Simulation summary

crystal; symmetry; system; method; remark; result; experimental value
TiMo; Cmmm; -; PET-OMAD-S (machine-learned potential); -; "lowest ω_opt(Γ) (< 0 if imaginary) 175.2 cm⁻¹; coefficient of linear expansion at room temperature averaged over the three principal axes 7.428 ×10⁻⁶ K⁻¹; mean Gruneisen parameter ⟨γ⟩ (300 K) 1.500; C_p(300 K) 47.06 J/(mol K); entropy at 298.15 K 60.54 J/(mol K)"; -
tetragonal MgFeAlO4; P4122; -; r2SCAN+U; -; "phonon entropy at 50 K 2.1 J/(mol K); phonon entropy at 100 K 13.3 J/(mol K); phonon entropy at 200 K 53.9 J/(mol K); phonon entropy at 298 K 96.6 J/(mol K); phonon entropy at 600 K 196.7 J/(mol K); phonon entropy at 1000 K 280.7 J/(mol K)"; -
tetragonal Ta5Ni4P4; I4/m; -; r²SCAN; -; "phonon entropy at 50 K 22 J/(mol K); phonon entropy at 100 K 98 J/(mol K); phonon entropy at 200 K 243 J/(mol K); phonon entropy at 298 K 352 J/(mol K); phonon entropy at 600 K 564 J/(mol K); phonon entropy at 1000 K 727 J/(mol K)"; -
HfNi3Zn9; C2/m; -; r²SCAN; -; "distance to the convex hull 20 meV/atom; cohesive energy 2.81 eV atom⁻¹; D(E_F) 0.35 per eV per atom; γ_bare 10.9 mJ/(mol K²); calculated density 8.94 g cm⁻³; formation energy E_f calculated with spin–orbit coupling (SOC) -0.226 eV atom⁻¹"; -
monticellite (calcium magnesium orthosilicate) (CaMgSiO4); Pnma; -; r²SCAN; -; "constant-volume heat capacity at 50 K 9.1 J/(mol K); constant-volume heat capacity at 100 K 40.6 J/(mol K); constant-volume heat capacity at 200 K 91.7 J/(mol K); constant-volume heat capacity at 298 K 121.1 J/(mol K); constant-volume heat capacity at 600 K 156.1 J/(mol K); constant-volume heat capacity at 1000 K 167.3 J/(mol K)"; heat capacity = 123 J/(mol K) (298.15 K, evaluated compilation)
monoclinic VSb3N5; Cm; -; PBEsol+DMFT; -; electronic specific-heat coefficient γ 5.598 mJ/(mol K²); -
rhombohedral Ti3TaC2; R-3m; -; r²SCAN; -; "distance to the convex hull 62 meV/atom; cohesive energy 6.90 eV atom⁻¹; D(E_F) 0.73 per eV per atom; γ_bare 10.26 mJ/(mol K²); calculated density 7.22 g cm⁻³; formation energy E_f calculated with spin–orbit coupling (SOC) -0.693 eV atom⁻¹"; -
tetragonal Sc2TiN3; I4/mmm; -; PBEsol+DMFT; -; electronic specific-heat coefficient γ 3.552 mJ/(mol K²); -
rhombohedral Co2GeO4 (cobalt orthogermanate); R-3m; -; r2SCAN+U; -; "constant-volume heat capacity at 50 K 13.3 J/(mol K); constant-volume heat capacity at 100 K 48.3 J/(mol K); constant-volume heat capacity at 200 K 103.6 J/(mol K); constant-volume heat capacity at 298 K 132.3 J/(mol K); constant-volume heat capacity at 600 K 161.7 J/(mol K); constant-volume heat capacity at 1000 K 169.4 J/(mol K)"; -
CrRh5; Cmmm; -; PBEsol+DMFT; -; electronic specific-heat coefficient γ 24.270 mJ/(mol K²); -
tetragonal BaScPt2Zn; I-4m2; -; r²SCAN; -; "distance to the convex hull 60 meV/atom; cohesive energy 4.69 eV atom⁻¹; D(E_F) 0.55 per eV per atom; γ_bare 6.45 mJ/(mol K²); calculated density 9.51 g cm⁻³; formation energy E_f calculated with spin–orbit coupling (SOC) -0.883 eV atom⁻¹"; -
amorphous Ge12Te88; -; -; r2SCAN+rVV10; a learned potential made the glass; "vibrational entropy at 300 K 6.06 k_B per atom; phonon zero-point energy 17.6 meV/atom"; -
orthorhombic Sc2AlB2; Cmmm; -; r²SCAN; -; "distance to the convex hull 42 meV/atom; cohesive energy 5.50 eV atom⁻¹; D(E_F) 0.26 per eV per atom; γ_bare 3.10 mJ/(mol K²); calculated density 3.41 g cm⁻³"; -
tetragonal ScAg8; I4/mmm; -; r²SCAN; -; "distance to the convex hull 56 meV/atom; cohesive energy 3.05 eV atom⁻¹; D(E_F) 0.40 per eV per atom; γ_bare 8.55 mJ/(mol K²); calculated density 9.46 g cm⁻³"; -
tetragonal Rb2HCl; P4/mmm; -; GGA-PBEsol; -; "coefficient of linear expansion at room temperature averaged over the three principal axes 41.59 ×10⁻⁶ K⁻¹; mean Gruneisen parameter ⟨γ⟩ (300 K) 1.583; C_p(300 K) 96.92 J/(mol K); entropy at 298.15 K 167.36 J/(mol K)"; -
rhombohedral AcAmN2; R-3m; -; r²SCAN; -; "distance to the convex hull 88 meV/atom; cohesive energy 5.05 eV atom⁻¹; D(E_F) 0.54 per eV per atom; γ_bare 5.08 mJ/(mol K²); calculated density 11.43 g cm⁻³; formation energy E_f calculated with spin–orbit coupling (SOC) -1.267 eV atom⁻¹"; -
monoclinic La3Ru2Sn3; C2/m; -; r²SCAN; -; "distance to the convex hull 21 meV/atom; cohesive energy 4.95 eV atom⁻¹; D(E_F) 0.59 per eV per atom; γ_bare 11.12 mJ/(mol K²); calculated density 7.76 g cm⁻³; formation energy E_f calculated with spin–orbit coupling (SOC) -0.679 eV atom⁻¹"; -
WCr; -; film, in (001) orientation,, film thickness ~12 Å; PBEsol+DMFT; -; electronic specific-heat coefficient γ 4.624 mJ/(mol K²); -
orthorhombic Sr8Pd3In4N5; Immm; -; r²SCAN; -; "distance to the convex hull 65 meV/atom; cohesive energy 3.64 eV atom⁻¹; D(E_F) 0.43 per eV per atom; γ_bare 20.4 mJ/(mol K²); calculated density 5.51 g cm⁻³"; -
Hf3MoAl8; R3m; -; r²SCAN; -; "distance to the convex hull 88 meV/atom; cohesive energy 4.84 eV atom⁻¹; D(E_F) 0.38 per eV per atom; γ_bare 10.8 mJ/(mol K²); calculated density 7.12 g cm⁻³; formation energy E_f calculated with spin–orbit coupling (SOC) -0.386 eV atom⁻¹"; -
Au3In with 4 of 18 Au atoms replaced by Fe and 2 of 6 In atoms by Pb; -; -; r²SCAN; it fails the test of stability; "reaction volume change ΔV/V_0 (elements → compound) -1.07 %; formation energy relative to the pure elements -0.0225 eV/atom; energy above the convex hull of competing phases 0.087 eV/atom"; -
hexagonal Ti4AuGeN2; P-6m2; -; r²SCAN; -; "distance to the convex hull 53 meV/atom; cohesive energy 5.71 eV atom⁻¹; D(E_F) 0.43 per eV per atom; γ_bare 8.00 mJ/(mol K²); calculated density 7.79 g cm⁻³; formation energy E_f calculated with spin–orbit coupling (SOC) -1.271 eV atom⁻¹"; -
hexagonal K14Cd9Tl21; P-62m; -; r²SCAN; -; "distance to the convex hull 0.0 meV/atom; cohesive energy 1.66 eV atom⁻¹; D(E_F) 0.17 per eV per atom; γ_bare 17.6 mJ/(mol K²); calculated density 6.47 g cm⁻³; formation energy E_f calculated with spin–orbit coupling (SOC) -0.205 eV atom⁻¹"; -
SrIr2As2; I4/mmm; -; r²SCAN; -; "lowest ω_opt(Γ) (< 0 if imaginary) 86.64 cm⁻¹; coefficient of linear expansion at room temperature averaged over the three principal axes 10.95 ×10⁻⁶ K⁻¹; mean Gruneisen parameter ⟨γ⟩ (300 K) 1.545; C_p(300 K) 122.40 J/(mol K); entropy at 298.15 K 203.25 J/(mol K)"; -